Calculated properties

Calculations on ZnSn2F6 in P21/c, #14 with DFT (r2SCAN) yield a theoretical direct band gap of 4.53 eV and a theoretical band-gap energy (incl. SOC) of 4.35 eV.
With r2SCAN+U+rVV10, we obtain for MoO(AsO4) in P4/n, #85 a theoretical direct band gap of 2.56 eV.
With hybrid DFT (HSE06), we obtain for Al2VO4(OH)3 in C2/m, #12 a theoretical direct band gap of 5.26 eV and a theoretical band-gap energy (incl. SOC) of 5.19 eV.
Calculations on KTiF4 in Pnma, #62 with hybrid DFT (HSE06) yield a theoretical direct band gap of 3.50 eV.
With r2SCANh, we obtain for K3SmSb2O6 in P-3m1, #164 (remark: 4f levels left out) a theoretical direct band gap of 4.30 eV.
With hybrid DFT (HSE06), we obtain for Sc3MoO7 in C2221, #20 a theoretical direct band gap of 1.60 eV.
With DFT (r2SCAN), we obtain for Pb3P4O13 in P1 a theoretical direct band gap of 4.66 eV.
With hybrid DFT (HSE06), we obtain for ZnGa2SnAs4 in I-4, #82 a theoretical direct band gap of 0.85 eV, a D_calc of 5.36 g cm⁻³ and a ΔE vs. competing phases of 4 meV per atom.
With hybrid DFT (HSE06), we obtain for C12H18N2O2 in C2/c, #15 a theoretical direct band gap of 4.25 eV and a theoretical band-gap energy (incl. SOC) of 4.21 eV.
With hybrid DFT (HSE06), we obtain for Cs2(O2)Cl in C2/m, #12 a theoretical direct band gap of 2.68 eV.
With hybrid DFT (HSE06), we obtain for chalcopyrite BeSnAs2 a theoretical direct band gap of 1.53 eV, a theoretical band-gap energy (incl. SOC) of 1.21 eV, a D_calc of 5.22 g cm⁻³ and a ΔE vs. competing phases of -63 meV per atom.
Calculations on C8H4Cl2N2 in C2/c, #15 with hybrid DFT (HSE06) yield a theoretical direct band gap of 3.52 eV and a theoretical band-gap energy (incl. SOC) of 3.40 eV.
With hybrid DFT (HSE06), we obtain for MgNi3(P2O7)2 in P21/c, #14 a theoretical direct band gap of 5.34 eV.
Calculations on C16H12N2OS in P-1, #2 with hybrid DFT (HSE06) yield a theoretical direct band gap of 3.64 eV and a theoretical band-gap energy (incl. SOC) of 3.61 eV.
Calculations on K2Ti2O5 in C2/m, #12 with hybrid DFT (HSE06) yield a theoretical direct band gap of 5.06 eV.
With r2SCAN+U, we obtain for Lu2VO5 in Pnma a theoretical direct band gap of 1.78 eV.
Calculations on ClF in I4mm with hybrid DFT (HSE06) yield a theoretical direct band gap of 4.41 eV.
With hybrid DFT (HSE06), we obtain for K3USb2Se6 in C2/m a theoretical direct band gap of 1.09 eV.
Calculations on rock-salt SrSe in Fm-3m with hybrid DFT (HSE06) yield a theoretical direct band gap of 3.70 eV. Experiment gives it a smallest direct gap of 4.47 eV (single crystal, optical spectra).
Calculations on AuI7 in P-1, #2 with hybrid DFT (HSE06) yield a theoretical direct band gap of 1.09 eV, a theoretical band-gap energy (incl. SOC) of 0.84 eV and a theoretical minimum direct band gap with spin-orbit coupling of 1.00 eV.
Calculations on Sr-åkermanite (Sr2MgSi2O7) with hybrid DFT (HSE06) yield a theoretical direct band gap of 6.62 eV and a theoretical band-gap energy (incl. SOC) of 6.32 eV. Experiment gives it an optical gap of 7.29 eV (powder, 10 K, host exciton peak in synchrotron VUV excitation spectrum).
With HSE06+D3, we obtain for H6Si2C2O3 in P321, #150 a theoretical direct band gap of 6.70 eV, a D_calc of 1.37 g cm⁻³ and a ΔE vs. competing phases of 41 meV per atom.
Calculations on Li6Sn2O7 in P-1, #2 with DFT (r2SCAN) yield a theoretical direct band gap of 3.61 eV and a theoretical band-gap energy (incl. SOC) of 3.59 eV.
With hybrid DFT (HSE06), we obtain for C11H14ClN3O in P21 a theoretical direct band gap of 4.14 eV and a theoretical band-gap energy (incl. SOC) of 4.14 eV.
With hybrid DFT (HSE06), we obtain for KLi2NbSe4 in I-42m, #121 a theoretical direct band gap of 2.34 eV and a theoretical band-gap energy (incl. SOC) of 2.29 eV.
With hybrid DFT (HSE06), we obtain for CIPS (CuInP2S6) in Cc a theoretical direct band gap of 2.69 eV.
With hybrid DFT (HSE06), we obtain for Li2CoSn3O8 in R-3m a theoretical direct band gap of 3.10 eV and a theoretical band-gap energy (incl. SOC) of 3.02 eV.
Calculations on Rb2Cu2NiF6 in C2/m, #12 with hybrid DFT (HSE06) yield a theoretical direct band gap of 3.41 eV.
Calculations on Ba5NbN5 in Pbcm, #57 with DFT (r2SCAN) yield a theoretical direct band gap of 1.50 eV.
With LC-ωPBE, we obtain for Tl2Hg3Se4 in C2/c, #15 (cell and ions relaxed in r2SCAN+rVV10) a theoretical direct band gap of 6.21 eV. In the lab, it shows an optical gap of 1.57 eV (at an unstated temperature).
With hybrid DFT (HSE06), we obtain for C8H7N3 in P21/c, #14 a theoretical direct band gap of 4.41 eV and a theoretical band-gap energy (incl. SOC) of 4.41 eV.
With r2SCAN0, we obtain for CaAlSiN3 in Cc (on the r2SCAN structure) a theoretical direct band gap of 5.80 eV. Experimentally, CaAlSiN3 (orthorhombic, Cmc21) has a band gap of 4.91 eV.